{"compound": "BiMgTaO5", "space_group": "P21/c", "method": "HSE", "calculated lowest direct bandgap [eV]": 4.93, "bandgap calculated with spin–orbit coupling (SOC) [eV]": 4.59, "calculated minimum direct band gap with spin-orbit coupling [eV]": 4.64}
{"compound": "calcium cadmium iridium oxide (Ca2CdIrO6)", "space_group": "#148", "method": "HSE", "calculated lowest direct bandgap [eV]": 1.97}
{"compound": "lead(IV) sulfide (PbS2)", "space_group": "#205", "method": "HSE", "calculated lowest direct bandgap [eV]": 1.84, "bandgap calculated with spin–orbit coupling (SOC) [eV]": 1.00, "calculated minimum direct band gap with spin-orbit coupling [eV]": 1.00}
{"compound": "AmOS", "space_group": "Cmce", "method": "HSE", "calculated lowest direct bandgap [eV]": 2.12}
{"compound": "potassium lead plutonium chloride (KPbPu2Cl8)", "space_group": "#47", "method": "HSE", "calculated lowest direct bandgap [eV]": 0.13}
{"compound": "Cs3KPdPtC4", "space_group": "Cm", "method": "HSE", "calculated lowest direct bandgap [eV]": 2.21, "bandgap calculated with spin–orbit coupling (SOC) [eV]": 2.01}
{"compound": "K3Rh(C2O4)2Cl2·4H2O", "space_group": "#12", "method": "HSE", "calculated lowest direct bandgap [eV]": 3.92, "bandgap calculated with spin–orbit coupling (SOC) [eV]": 3.88}
{"compound": "sodium zinc gallium fluoride (NaZnGaF6)", "space_group": "#163", "method": "HSE", "calculated lowest direct bandgap [eV]": 7.55, "bandgap calculated with spin–orbit coupling (SOC) [eV]": 7.51}
{"compound": "87R-silicon carbide", "method": "HSE", "calculated lowest direct bandgap [eV]": 4.10, "bandgap calculated with spin–orbit coupling (SOC) [eV]": 2.87, "measured": "SiC (3C, F-43m): smallest direct gap = 5.8 eV (X5v-X1c critical point transition, assigned with band calculation, reflectivity); SiC (phase not stated): band gap = 2.86 eV (298 K, one of two polymorphs)"}
{"compound": "Bi2MoSbO8", "space_group": "Cmmm", "method": "r2SCAN+U", "calculated lowest direct bandgap [eV]": 1.56, "bandgap calculated with spin–orbit coupling (SOC) [eV]": 1.17}
{"compound": "magnesium metaborate (MgB2O4)", "space_group": "#60", "method": "HSE", "calculated lowest direct bandgap [eV]": 7.40}
{"compound": "Hf4 O24 Rb1 Sb2 Sm3 Te2", "space_group": "#147", "method": "HSE", "remark": "4f levels left out", "calculated lowest direct bandgap [eV]": 5.10}
{"compound": "manganese bismuth telluride (Bi2MnTe4)", "space_group": "#12", "method": "HSE", "calculated lowest direct bandgap [eV]": 1.38, "measured": "Bi2MnTe4 (R-3m): band gap = 0.17 eV (single crystal, 30 K, infrared interband onset)"}
{"compound": "Cs1 S2 Sb1", "space_group": "#15", "method": "r2SCAN+rVV10", "calculated lowest direct bandgap [eV]": 1.97}
{"compound": "sodium indium protactinium bromide (NaInPaBr6)", "space_group": "#163", "method": "r2SCAN+rVV10", "calculated lowest direct bandgap [eV]": 1.23, "bandgap calculated with spin–orbit coupling (SOC) [eV]": 0.96}
{"compound": "bismuth magnesium rhodium oxide (Bi2MgRhO6)", "space_group": "#14", "method": "HSE", "calculated lowest direct bandgap [eV]": 0.69}